Q: What does r2SCAN give for CaSc2Pt3 (P4/mmm, no. 123) (remark: metallic, and in good metals electrons carry most of the heat)?
A: The carrier thermal conductivity LσT at 300 K calculated with PBEsol is 79 W/(m·K), the Pugh's ductility index (B/G) is 2.75, the compressional wave velocity is 3.96 km/s, the transverse sound velocity is 1.96 km/s, the average speed of sound is 2.20 km/s, the θ_D is 246 K and the minimum lattice thermal conductivity is 0.62 W/(m·K).

Q: What does r2SCAN give for L21 YPd2Sn (remark: metallic, and in good metals electrons carry most of the heat)?
A: The carrier thermal conductivity at 300 K according to the Wiedemann–Franz law is 7.3 W/(m·K), the Pugh's ductility index (B/G) is 5.63, the compressional wave velocity is 4.01 km/s, the transverse sound velocity is 1.52 km/s, the average speed of sound is 1.72 km/s, the θ_D is 192 K and the minimum lattice thermal conductivity is 0.55 W/(m·K).
Experiment gives YPd2Sn (Fm-3m) a Debye temperature of 210 K (cubic L21 Heusler, ceramic, calorimetric, relaxation calorimetry).